Task: estimate the HSE result for Rb2PdF6 (space group Fm-3m).
Answer: calculated band gap 4.61 eV

Q: What does HSE give for Mn₂FeAlO₆ (manganese iron aluminum oxide) (space group P1, No. 1)?
A: The calculated band gap is 1.77 eV.

Task: estimate the DFT-LDA result for Ga₂NSb (space group Pmc2₁, No. 26) (at 8 GPa).
Answer: calculated band gap 0.00 eV

Q: What does HSE give for C₁₂H₁₁ClN₄O (space group P1̄, No. 2)?
A: The calculated band gap is 3.60 eV.

Task: estimate the HSE result for SrLaAgTe₃ (strontium lanthanum silver telluride) (space group Cmcm, No. 63).
Answer: calculated band gap 1.55 eV

Q: What does r²SCAN give for FeCoRuGe (iron cobalt ruthenium germanide) (space group P3m1, No. 156) (P3m1 configuration, 33% heteroatomic pairs)?
A: The calculated band gap is 0.00 eV.

Task: estimate the HSE result for Rb₃ScS₃ (rubidium scandium sulfide) (space group C2/m, No. 12).
Answer: calculated band gap 3.61 eV

Task: estimate the r²SCAN+rVV10 result for K2La2USe6 (space group C2/m).
Answer: calculated band gap 0.96 eV

Task: estimate the BLYP result for FeMn₄Ni₄ intermetallic (space group I4/mmm, No. 139) (remark: not the ground state; doubtful).
Answer: calculated band gap 0.00 eV

Q: What does HSE give for NbPd2Al3 (space group P4/mmm)?
A: The calculated band gap is 0.00 eV.

Task: estimate the GGA-PBEsol result for AgAl₃ intermetallic (space group Pmmn, No. 59).
Answer: calculated band gap 0.00 eV

In experiments on unstrained BeO (wurtzite, P63mc), the band gap is 10.6 eV.
Q: What does GW (G0W0@r²SCAN) give for beryllium oxide (space group P4₂/mnm, No. 136) (biaxial ε∥ = -2%, (110) plane)?
A: The calculated band gap is 10.56 eV.

Task: estimate the HSE result for Ca₂MoO₄ (calcium molybdenum oxide) (space group Pbca, No. 61).
Answer: calculated band gap 1.77 eV

Task: estimate the r²SCAN+rVV10 result for hafnium silicon selenide (space group P4/nmm, No. 129).
Answer: calculated band gap 0.00 eV

Q: What does HISS give for LaCe₂Sn₃Bi₆ intermetallic (space group C2/m, No. 12)?
A: The calculated band gap is 0.00 eV.

Task: estimate the r²SCAN result for NiAl₄ intermetallic (space group I4/m, No. 87) (biaxial ε∥ = -1.2%, (001) plane).
Answer: calculated band gap 0.00 eV

Q: What does HSE give for SrAlNbO₅ (strontium aluminum niobium oxide) (space group C2/c, No. 15)?
A: The calculated band gap is 4.73 eV.

Task: estimate the r²SCAN result for chalcopyrite Ga₀.₅Al₀.₅As.
Answer: calculated band gap 1.79 eV

Q: What does HSE give for half-Heusler NbCoGe?
A: The calculated band gap is 1.65 eV.

Task: estimate the DFT-LDA result for GeSi₅ (space group I4̄m2, No. 119).
Answer: calculated band gap 0.47 eV

Task: estimate the HSE result for BaOsSbO6 (space group P312).
Answer: calculated band gap 1.72 eV

Q: What does HSE give for La4Ga2SiGe5 (space group C2)?
A: The calculated band gap is 0.00 eV.

Task: estimate the HSE result for CuBeP (copper beryllium phosphide) (space group P4/nmm, No. 129).
Answer: calculated band gap 1.27 eV

Q: What does revTPSS give for CaCdCu₄O₆ (calcium cadmium copper oxide) (space group Pmm2, No. 25) (biaxial ε∥ = -0.5%, (001) plane)?
A: The calculated band gap is 0.00 eV.

Q: What does HSE give for NaMnBr₄ (sodium manganese bromide) (space group C2/c, No. 15)?
A: The calculated band gap is 1.55 eV.

Q: What does SCAN give for LiGa₃As₂Se₂ (space group P4̄m2, No. 115)?
A: The calculated band gap is 1.05 eV.

Q: What does r²SCAN give for ScPdSn2 (space group P4/mmm)?
A: The calculated band gap is 0.00 eV.

Task: estimate the r²SCAN+U result for Na₅Ce₂F₁₂ (sodium cerium fluoride) (space group C2/m, No. 12).
Answer: calculated band gap 0.00 eV

Q: What does HSE give for ScAuGe (scandium gold germanide) (space group P6₃mc, No. 186) ([112̄0] axis strained uniaxially by +0.5%)?
A: The calculated band gap is 0.00 eV.

Task: estimate the HSE result for CeTa₄O₁₂ (cerium tantalum oxide) (space group I4/mmm, No. 139).
Answer: calculated band gap 2.65 eV

Task: estimate the HSE result for ureyite (NaCrSi₂O₆).
Answer: calculated band gap 4.83 eV

Task: estimate the HSE result for FrNa4Br5 (space group Immm).
Answer: calculated band gap 4.81 eV